Simulation summary

trigonal silver aluminum disulfide (P3m1)
functional: SCAN+rVV10
volume: 18 Å³ per atom
lab value: volume 18.14 Å³/atom (diffraction)